DFT results

Ra2LaBiO6 [R-3, rhombohedral] by DFT-r2SCAN -> energy above hull 0.0 meV/atom, cohesive energy 5.17 eV/atom, density 8.45 g/cm³, formation energy with spin-orbit coupling -2.502 eV/atom
C2H5N3OS [P21/c, monoclinic] by r2SCAN+rVV10 shifted to the HSE06 gap -> refractive index at long wavelengths 1.76, electronic permittivity 3.09, refractive index at 589 nm 1.79, birefringence at long wavelengths 0.139, birefringence at 589 nm 0.153, Abbe number 29
Ba2SrS3 (010) [Immm, orthorhombic], 9.3 Å thick by vdW-DF3-opt2 (remark: doubtful: it includes the strain energy of another functional's geometry) -> surface energy 0.47 J/m2
CsCl-type MnRh by optPBE-vdW -> volume 14.0 Å³/atom [experiment: volume = 14.10 Å³/atom (diffraction)]
Tm2MgGe2 [P4/mbm], (110) surface, ending in 2 Mg over Tm and, on the other side, ending in Tm over Ge by DFT-r2SCAN -> mean surface energy 1.53 J/m², mean tensile surface stress averaged over directions 1.0 N/m
ZnAl2Se2S2 [C2, monoclinic] by DFT-r2SCAN -> nearest neighbours (Al–S) 2.27 Å, nearest neighbours (Zn–S) 2.36 Å, nearest neighbours (Al–Se) 2.38 Å
orthorhombic MgGeN2 [Pna21], N vacancy, site 4a at 0.1 0.14 0.41 by DFT-HSE06 -> transition level above valence band (+3/+2) 0.50 eV, transition level below conduction band (+3/+2) 3.64 eV, transition level above valence band (+2/+1) 0.50 eV, transition level below conduction band (+2/+1) 3.64 eV, transition level above valence band (+1/0) 2.81 eV, transition level below conduction band (+1/0) 1.33 eV
VGaAsO [P4/nmm] by DFT-r2SCAN -> magnetic moment 0.00 μB/atom
TmPtIn [P-62m, hexagonal] by DFT-r2SCAN -> shear modulus 37.8 GPa, Young's modulus 102 GPa, Poisson ratio 0.35, density 12.7 g/cm³, hydrostatic bulk modulus 115 GPa, universal anisotropy index 0.63
C14 zirconium dialuminide [P63/mmc, hexagonal] by DFT-r2SCAN -> electron phonon coupling lambda 0.14, three lowest branches share of lambda 10 %, superconducting temperature 0.00 K, superconducting temperature anisotropic 0.00 K, Sommerfeld coefficient with phonon enhancement 2.9 mJ/(K² mol of formula units), states of both spins at Fermi level 0.36 per eV per atom [experiment: superconducting temperature = 0.3 K]
Cs2RbCrCl6 [Fm-3m, cubic] by r2SCAN + SOC -> magnetic anisotropy constant -0.0045 MJ/m³, magnetic anisotropy energy -0.0088 meV per magnetic atom
K2PtPaO6 [Fm-3m, cubic] by DFT-r2SCAN -> mean interband ε2 from 800 to 2500 nm 0.49